Computed values

1. Cd2Sn2Sr (P2_1/m): PET-OMat-S (machine-learned potential) mean atomic volume 29.2 Å³ per atom
2. In3Pm2TbTe6 (C2/m): r2SCAN+rVV10 mean atomic volume 34.1 Å³ per atom
3. AlNiPdZr (P-6m2): PET-OMat-S (machine-learned potential) mean atomic volume 16.1 Å³ per atom
4. AuBIr (Fddd): r²SCAN mean atomic volume 13.3 Å³ per atom
5. FLaSe2 (Imma): r²SCAN mean atomic volume 23.0 Å³ per atom
6. PtAg2Cu3 (P-6m2): GGA-PBEsol mean atomic volume 13.9 Å³ per atom
7. Fe6GeV (R3m): r²SCAN mean atomic volume 12.1 Å³ per atom
8. Yb2ScTaO6 (R3): r²SCAN mean atomic volume 13.0 Å³ per atom
9. ZrSi (zirconium monosilicide) (Fm-3m): PET-OMAD-S (machine-learned potential) mean atomic volume 19.0 Å³ per atom; vs lab value: ZrSi (Cmcm): volume 17.49 Å³/atom (diffraction)
10. OSc2Zr (P6_3/mmc): r²SCAN mean atomic volume 17.5 Å³ per atom
11. PbSc (I4_1/amd): r²SCAN mean atomic volume 24.2 Å³ per atom
12. Y2W2O9 (P-1): MACE-MPA-0+D3(BJ) (machine-learned potential) mean atomic volume 12.7 Å³ per atom
13. C20H18O8 (P-1): r2SCAN+rVV10 mean atomic volume 8.7 Å³ per atom; vs lab value: volume 9.55 Å³/atom (200 K, diffraction)
14. NbOCl2 (C2/m): r2SCAN+rVV10 mean atomic volume 19.9 Å³ per atom
15. Ti2CoIr2AuAl2 (P-4m2): r²SCAN mean atomic volume 14.4 Å³ per atom
16. As3B5InP3 (Cm): GGA-PBEsol mean atomic volume 14.4 Å³ per atom